We ran HSE06 on the (10-2) face of RbBa2(N3)5 (P2/c) (N termination above N and Ba, from the bulk band edges) and found that its surface ionization potential is 6.33 eV.
We ran HSE06 on the (001) face of zinc tin phosphide (ZnSnP2) (P-4m2) (half a layer of Zn termination above P, from the bulk band edges) and found that its surface ionization potential is 5.04 eV. In experiments on ZnSnP2 (I-42d), the surface ionisation energy is 5.2 eV.
When the (110) face of SrCO3 (Ama2) (d_slab = 5.4 Å) is calculated with r2SCAN, the surface ionization potential is 5.98 eV.
When the (20-1) surface of K2Sb4O11 (C2/m) is calculated with r2SCAN, the surface ionization potential is 6.40 eV.
When the (010) face of ordered MgSe0.75S0.25 (Pmn21) (Mg2SeS termination above Mg2Se2, from the bulk band edges) is calculated with HSE06, the surface ionization potential is 6.91 eV.
We ran HSE06 on the (011) face of barium oxide (BaO3) (Aea2) (half a layer of Ba termination above half a layer of O and O, from the bulk band edges) and found that its surface ionization potential is 4.24 eV.
We ran r2SCAN on the (110) surface of KNaGeO3 (Pna21) (ending in Na over KO, from the bulk band edges) and found that its surface ionization potential is 4.81 eV.
When the (10-11) face of ordered Ba0.5Sr0.5Te0.5Se0.5 (R3m) (half a layer of Ba termination above Te, from the bulk band edges) is calculated with r²SCAN+rVV10, the surface ionization potential is 4.10 eV.
When the (100) surface of MnSn4Te5 (I4) (ending in SnTe over MnTe, from the bulk band edges) is calculated with r²SCAN+rVV10, the surface ionization potential is 4.27 eV.
When the (0001) face of Ba2Mn2Sb2O (P63/mmc) (Mn termination above Sb, from the bulk band edges) is calculated with HSE06, the surface ionization potential is 4.87 eV.
We ran HSE06 on the (010) face of hafnium vanadium oxide (HfV2O6) (C2/m) (HfV2O6 termination above HfV2O6, from the bulk band edges) and found that its surface ionization potential is 6.70 eV.
We ran r²SCAN+rVV10 on the (001) face of SnSiS3 (C2/m) and found that its surface ionization potential is 6.12 eV.